Simulation summary

| crystal | symmetry | case | functional | remark | result | experimental value |
|---|---|---|---|---|---|---|
| Ag2Mg3PdY3 | P-62m, #189 | - | DFT-r2SCAN | - | E above hull 12 meV per atom; cohesive energy 3.44 eV/atom; total density of states (TDOS) at EF 0.97 per eV per atom; bare linear specific-heat coefficient γb 20.52 mJ/(mol K²); ρ 5.32 g/cc | - |
| BCaFe2Si2 | P4/mmm, #123 | - | DFT-r2SCAN | - | E above hull 100 meV per atom; cohesive energy 4.79 eV/atom; total density of states (TDOS) at EF 0.32 per eV per atom; bare linear specific-heat coefficient γb 4.50 mJ/(mol K²); ρ 4.40 g/cc | - |
| MgZrCu4 | F-43m | - | DFT-r2SCAN | - | E above hull 7 meV per atom; cohesive energy 3.99 eV/atom; total density of states (TDOS) at EF 0.34 per eV per atom; bare linear specific-heat coefficient γb 4.86 mJ/(mol K²); ρ 7.15 g/cc | - |
| EuMoO6Ra2 | Fm-3m, #225 | - | DFT-r2SCAN | - | cohesive energy 5.65 eV/atom; total density of states (TDOS) at EF 0.34 per eV per atom; bare linear specific-heat coefficient γb 7.9 mJ/(mol K²); ρ 8.31 g/cc; ΔHf (incl. SOC) -2.871 eV/atom | - |
| CuPd4Pt4 | I4/mmm, #139 | - | DFT-r2SCAN | - | E above hull 26 meV per atom; cohesive energy 4.83 eV/atom; total density of states (TDOS) at EF 1.44 per eV per atom; bare linear specific-heat coefficient γb 30.51 mJ/(mol K²); ρ 15.89 g/cc; ΔHf (incl. SOC) -0.053 eV/atom | - |
| Ni3In | Pm-3m | +2.4% uniaxial strain along [001] | PBEsol+DMFT | - | coefficient of the T-linear term in the electronic heat capacity 26.804 mJ/(mol K²) | Ni3In (P63/mmc): Sommerfeld coefficient = 51.6 mJ/(mol K²) (with the phonons' share taken from Ni₃Sn, at a low temperature, from the heat capacity, on a sintered polycrystal) |
| Bi2OSe2 | P4/nmm | - | r²SCAN+rVV10, harmonic | - | upper edge divided by lower edge of the lowest-frequency gap in the r2SCAN phonon spectrum (set to 1 without a gap) 1.07; zero-point energy EZP from r2SCAN phonons 27.1 meV per atom; DFT (r2SCAN) vibrational entropy at T = 298 K 203.5 J/(mol K) | - |
| Mo24PSi7 | Im-3, #204 | element: P | r²SCAN, harmonic | - | upper edge divided by lower edge of the lowest-frequency gap in the r2SCAN phonon spectrum (set to 1 without a gap) 1.03; zero-point energy EZP from r2SCAN phonons 42.3 meV per atom; DFT (r2SCAN) vibrational entropy at T = 298 K 813 J/(mol K); centroid of the P-projected phonon DOS calculated with r2SCAN 251 cm-1; ⟨F⟩_P (r²SCAN) 118 N/m; RMS displacement of P along one axis at 0 K (r2SCAN) 0.0479 angstrom | - |
| MoNb | Cmmm, #65 | - | PBEsol+DMFT | - | coefficient of the T-linear term in the electronic heat capacity 3.134 mJ/(mol K²) | Nb0.5Mo0.5 (alloy, bcc, Im-3m): Sommerfeld coefficient = 2.01 mJ/(mol K²) |
| AgMg2Pd | Fm-3m, #225 | - | DFT-r2SCAN | - | E above hull 7 meV per atom; cohesive energy 3.06 eV/atom; total density of states (TDOS) at EF 0.32 per eV per atom; bare linear specific-heat coefficient γb 3.00 mJ/(mol K²); ρ 6.50 g/cc | - |
| Tm5Ir4Ge10 | P4/mbm | - | DFT-r2SCAN | 4f levels left out | E above hull 0.0 meV per atom; total density of states (TDOS) at EF 0.33 per eV per atom; bare linear specific-heat coefficient γb 15.0 mJ/(mol K²); ρ 10.97 g/cc; ΔHf (incl. SOC) -0.820 eV/atom | - |
| MoNb3O6 | R3, #146 | - | PBEsol+DMFT | - | coefficient of the T-linear term in the electronic heat capacity 22.29 mJ/(mol K²) | - |
| CoN2Ti4 | Cmcm, #63 | - | DFT-r2SCAN | - | E above hull 21 meV per atom; cohesive energy 6.01 eV/atom; total density of states (TDOS) at EF 0.42 per eV per atom; bare linear specific-heat coefficient γb 6.93 mJ/(mol K²); ρ 5.65 g/cc | - |
| ordered RhSb0.5As0.5 | Pmn21, #31 | - | DFT-r2SCAN | - | E above hull 35 meV per atom; cohesive energy 4.58 eV/atom; total density of states (TDOS) at EF 0.39 per eV per atom; bare linear specific-heat coefficient γb 1.82 mJ/(mol K²); ρ 9.77 g/cc; ΔHf (incl. SOC) -0.497 eV/atom | - |
| cristobalite-type boron phosphate (BPO4) | I-4, #82 | - | DFT-r2SCAN | - | constant-volume heat capacity at 50 K 6.0 J/(mol K); constant-volume heat capacity at 100 K 21.0 J/(mol K); constant-volume heat capacity at 200 K 52.2 J/(mol K); constant-volume heat capacity at 298 K 76.8 J/(mol K); constant-volume heat capacity at 600 K 119.4 J/(mol K); constant-volume heat capacity at 1000 K 136.8 J/(mol K) | - |
| GeSc2Zn3 | Fmmm, #69 | - | DFT-r2SCAN | - | E above hull 49 meV per atom; cohesive energy 3.25 eV/atom; total density of states (TDOS) at EF 0.46 per eV per atom; bare linear specific-heat coefficient γb 6.54 mJ/(mol K²); ρ 5.81 g/cc | - |
| Ir3MgSc2 | Cmmm, #65 | - | DFT-r2SCAN | - | E above hull 0.0 meV per atom; cohesive energy 6.09 eV/atom; total density of states (TDOS) at EF 0.31 per eV per atom; bare linear specific-heat coefficient γb 4.38 mJ/(mol K²); ρ 12 g/cc; ΔHf (incl. SOC) -0.884 eV/atom | - |
| layered lithium trititanate (Li2Ti3O7) | - | - | DFT-r2SCAN | - | constant-volume heat capacity at 50 K 16 J/(mol K); constant-volume heat capacity at 100 K 68 J/(mol K); constant-volume heat capacity at 200 K 167 J/(mol K); constant-volume heat capacity at 298 K 218 J/(mol K); constant-volume heat capacity at 600 K 274 J/(mol K); constant-volume heat capacity at 1000 K 289 J/(mol K) | - |
| La2Co3Ga | Fmmm | - | DFT-r2SCAN | - | E above hull 144 meV per atom; cohesive energy 4.26 eV/atom; total density of states (TDOS) at EF 0.66 per eV per atom; bare linear specific-heat coefficient γb 9.30 mJ/(mol K²); ρ 7.01 g/cc | - |
| GeMg3Pt12 | P4/mmm, #123 | - | DFT-r2SCAN | - | E above hull 21 meV per atom; cohesive energy 5.36 eV/atom; total density of states (TDOS) at EF 0.82 per eV per atom; bare linear specific-heat coefficient γb 30.7 mJ/(mol K²); ρ 17.04 g/cc; ΔHf (incl. SOC) -0.502 eV/atom | - |
| Mo3V | Fm-3m, #225 | - | PET-OMAD-S (machine-learned potential) | - | minimum optical phonon frequency ω_min at the Γ point (imaginary modes negative) 220.6 cm-1; mean linear thermal expansivity at 300 K 5.194 ppm/K; mean Gruneisen parameter ⟨γ⟩ (300 K) 1.448; heat capacity Cp at 300 K 92.28 J/(mol K); entropy at 298.15 K 108.16 J/(mol K) | - |
| SrPtIn2 | Cmcm | - | DFT-r2SCAN | - | volume V at T = 300 K 24.93 Å³ per atom; density at 300 K 8.53 g/cc; static bulk modulus 56 GPa; bulk modulus K at T = 0 K 55 GPa; bulk modulus K at T = 300 K 52 GPa; isobaric heat capacity at 300 K 100.8 J/(mol K) | - |
| Ag2In2NiPdZr2 | P-4m2, #115 | - | DFT-r2SCAN | - | E above hull 77 meV per atom; cohesive energy 4.20 eV/atom; total density of states (TDOS) at EF 0.38 per eV per atom; bare linear specific-heat coefficient γb 7.20 mJ/(mol K²); ρ 9.19 g/cc | - |
| CCoDy | P42/mmc, #131 | - | DFT-r2SCAN | - | E above hull 0.0 meV per atom; total density of states (TDOS) at EF 0.24 per eV per atom; bare linear specific-heat coefficient γb 1.68 mJ/(mol K²); ρ 8.53 g/cc; net moment of the non-4f electrons 0.00 μB per formula unit | - |